First-principles data

AuRuTa₂ [Pmm2] by r2SCAN meta-GGA -> total magnetic moment per atom 0.0 Bohr magnetons per atom
Fe₂K₃Se₄ [Pnma] by r2SCAN+rVV10 -> atomic volume 27 Å3/atom; vs expt.: volume 28.14 Å³/atom (diffraction)
RbIO2F2 [Pca21] by r2SCAN meta-GGA -> E_above_hull 0.0 meV/atom, cohesive energy of the solid 3.12 eV/atom, ρ 4.12 g/cm³, formation enthalpy with spin-orbit coupling -1.538 eV/atom; vs expt.: formation enthalpy -875.3 kJ/mol, or -1.512 eV/atom (298 K, solution calorimetry)
ClDyI₂ [C2/m] by r2SCAN+rVV10 -> Dy–Cl nearest-neighbor distance 2.64 Å, Dy–I nearest-neighbor distance 3.01 Å
AlAu₃In [P2₁/m] by r2SCAN meta-GGA -> elastic tensor component C44 15.4 GPa, elastic tensor component C55 10.9 GPa, elastic tensor component C66 15.9 GPa, elastic tensor component C15 2.5 GPa, elastic tensor component C25 -8.4 GPa, elastic tensor component C35 -9.3 GPa
YRh2PdB [P4/mmm] by r2SCAN meta-GGA -> free-carrier plasma energy without interband screening 1.93 eV, smallest principal value of unscreened ħω_p 1.58 eV, lowest-energy plasmon 13.59 eV, solar absorptance of an opaque sample 45 %, visible light transmittance of a 10 nm film 14 %, hyperbolic window width 0.00 eV
Al₁₇Gd₁₂N₃O₄₅Si₃ [P1], site: Gd1 by PBEsol ΔSCF, scaled to measurement -> est. first 4f-to-5d transition energy of Ce(III) in absorption 1.94 eV
chalcopyrite CuAlSe2 [I-42d] by HSE06 hybrid DFT -> calculated band gap 2.3 eV; vs expt.: band gap 2.67 eV (direct)